With hybrid DFT (HSE06), we obtain for La_Hg in magnesium mercury cadmium sulfide MgHgCd2S4 (I-42m) a (+1/0) defect level above the top of the valence band of 2.19 eV and a (+1/0) defect level below the bottom of the conduction band of 0.03 eV. Calculations on the cobalt iridium silicide CoIr2Si4 (C2/m) with optPBE-vdW (remark: doubtful: it includes the strain energy of another functional's geometry) yield a formation energy from the elements of -0.40 eV per atom. Calculations on MgAl2O4 spinel (Fd-3m) ([111] axis strained uniaxially by +1.2%) with DFT-PBEsol yield a mean atomic volume of 9.6 Å^3/atom. Measurements on unstrained MgAl2O4 (Fd-3m) find a volume of 9.45 Å³/atom (diffraction). With r2SCAN+rVV10, we obtain for Ca2CuO2I2 (I4/mmm) an energy above the convex hull of 0.0 meV per atom, an energy of cohesion of 4.44 eV per atom, a calculated density of 4.83 g/cm³ and an E_form (SOC) of -1.977 eV per atom. With DFT (r2SCAN), we obtain for a (10-1) slab of niobium arsenide NbAs2 (C2/m) (top layer As, then As and Nb) a vacuum work function of 5.09 eV. Calculations on intermetallic Ca5Ga6 (Cmmm) with DFT (r2SCAN) yield an imaginary part of the interband dielectric function at 0.5 eV of 17, an imaginary part of the interband dielectric function at 0.75 eV of 18, an imaginary part of the interband dielectric function at 1 eV of 17, an imaginary part of the interband dielectric function at 1.25 eV of 16, an imaginary part of the interband dielectric function at 1.5 eV of 22 and an imaginary part of the interband dielectric function at 2 eV of 15. With DFT (r2SCAN), we obtain for Be3(PO4)2·2H2O (C2/c) a hydrostatic pressure coefficient of the energy gap of 109 meV/GPa, a calculated band gap volume deformation potential of -5.43 eV, a calculated dE_g^dir/d ln V of -5.43 eV and a bulk modulus of 49.8 GPa. Calculations on CuZnRuO4 (Imma) with DFT (r2SCAN) yield a magnetic polarization J of 0.15 T and a spin polarization P at the Fermi energy of -100 %. With HSE06+D3(BJ), we obtain for WOCl4 (P-1) a lowest optical phonon frequency at Γ (imaginary shown as negative) of 37.89 cm-1. With r2SCAN+rVV10, we obtain for LiBa2Pd4Bi3 (P-4m2) a number of electrons in occupied 6p states per Bi atom of 3.8 and an occupied Bi 6p band center relative to the Fermi level of -2.79 eV. With r2SCAN+rVV10, we obtain for Rb3Fe2Se4 (Pnma) an energy above the convex hull of 0.0 meV per atom, an energy of cohesion of 3.59 eV per atom and a calculated density of 4.23 g/cm³. Calculations on a two-dimensional crystal of titanium platinum selenide Ti2Pt3Se10 (C2/m) (layer number N = 1) with rVV10 yield a surface EA of 5.07 eV.